Compound; Symmetry; Case; Theory; Remark; Result; observed
Au₅La₆Ru; No. 71; -; r²SCAN; -; "formation energy relative to the convex hull 73 meV atom⁻¹; cohesive energy Ec 4.64 eV atom⁻¹; DOS at EF 0.80 per eV per atom; γ_band 22.6 mJ/(mol K²); calculated density 10.25 g/cm3; formation energy per atom including spin-orbit coupling -0.737 eV atom⁻¹"; -
ZrFeSb; P63mc; -; PBEsol+DMFT; -; linear specific heat coefficient γ 21.213 mJ/(mol K²); -
CoRh; No. 141; (001) surface plane, d_slab = 12.9 Å; PBEsol+DMFT; -; linear specific heat coefficient γ 22.24 mJ/(mol K²); -
Au₃C₃Nb₂Zr₄; No. 15; -; r²SCAN; -; "formation energy relative to the convex hull 62 meV atom⁻¹; cohesive energy Ec 6.42 eV atom⁻¹; DOS at EF 0.57 per eV per atom; γ_band 16.0 mJ/(mol K²); calculated density 10 g/cm3; formation energy per atom including spin-orbit coupling -0.707 eV atom⁻¹"; -
PdRu₄Sc₅; No. 123; -; r²SCAN; -; "formation energy relative to the convex hull 4 meV atom⁻¹; cohesive energy Ec 5.63 eV atom⁻¹; DOS at EF 0.51 per eV per atom; γ_band 12.1 mJ/(mol K²); calculated density 7.38 g/cm3"; -
Fe₄P₁₂Th; No. 204; -; r²SCAN; -; "CV,m at 50 K 29 J/(mol K); CV,m at 100 K 116 J/(mol K); CV,m at 200 K 279 J/(mol K); CV,m at 298 K 347 J/(mol K); CV,m at 600 K 403 J/(mol K); CV,m at 1000 K 416 J/(mol K)"; -
NbPt₆Zn; No. 123; -; r²SCAN; -; "formation energy relative to the convex hull 0.0 meV atom⁻¹; cohesive energy Ec 5.86 eV atom⁻¹; DOS at EF 0.50 per eV per atom; γ_band 9.36 mJ/(mol K²); calculated density 18.14 g/cm3; formation energy per atom including spin-orbit coupling -0.584 eV atom⁻¹"; -
Ge₃S₈V; No. 71; -; PBEsol+DMFT; not the ground state; linear specific heat coefficient γ 8.62 mJ/(mol K²); -
PtSi₂; No. 64; -; r²SCAN; -; "formation energy relative to the convex hull 130 meV atom⁻¹; cohesive energy Ec 5.33 eV atom⁻¹; DOS at EF 0.23 per eV per atom; γ_band 1.62 mJ/(mol K²); calculated density 8.99 g/cm3; formation energy per atom including spin-orbit coupling -0.324 eV atom⁻¹"; -
CuO₃Pd; No. 36; -; r²SCAN; -; "formation energy relative to the convex hull 80 meV atom⁻¹; cohesive energy Ec 3.81 eV atom⁻¹; DOS at EF 0.36 per eV per atom; γ_band 4.20 mJ/(mol K²); calculated density 6.95 g/cm3"; -
GaMgSb; No. 62; -; r²SCAN; -; "vibrational entropy at 50 K 24.6 J/(mol K); vibrational entropy at 100 K 57.6 J/(mol K); vibrational entropy at 200 K 102.3 J/(mol K); vibrational entropy at 298 K 130.8 J/(mol K); vibrational entropy at 600 K 182.1 J/(mol K); vibrational entropy at 1000 K 220.2 J/(mol K)"; -
AsBaGeRu₂; No. 107; -; PBEsol+DMFT; -; linear specific heat coefficient γ 5.615 mJ/(mol K²); -
CrLi₄O₈V₃; No. 166; -; r2SCAN+U, harmonic; -; "high-to-low edge ratio of the lowest vibrational band gap in r2SCAN with a Hubbard U correction (1 if no gap exists) 1; zero-point energy (r2SCAN+U) 70.8 meV atom⁻¹; vibrational entropy at 298 K (r2SCAN+U) 243 J/(mol K)"; -
CoSb3; Im-3; -; r²SCAN; -; "average atomic volume at room temperature 23.41 Å³/atom; ρ(300 K) 7.52 g/cm3; B_static 92 GPa; bulk modulus (0 K) 91 GPa; bulk modulus (300 K) 89 GPa; Cp at room temperature 95.2 J/(mol K)"; volume 23.05 Å³/atom (diffraction), density 7.64 g/cm³ (skutterudite, 298 K, X-ray density), bulk modulus 84 GPa (skutterudite)
AlPdZr; No. 62; -; r²SCAN; -; "formation energy relative to the convex hull 58 meV atom⁻¹; cohesive energy Ec 5.20 eV atom⁻¹; DOS at EF 0.65 per eV per atom; γ_band 4.59 mJ/(mol K²); calculated density 7.07 g/cm3"; -
Co2Ni2Ga; R-3m; -; r²SCAN; -; "formation energy relative to the convex hull 94 meV atom⁻¹; cohesive energy Ec 4.43 eV atom⁻¹; DOS at EF 0.55 per eV per atom; γ_band 6.55 mJ/(mol K²); calculated density 8.93 g/cm3"; -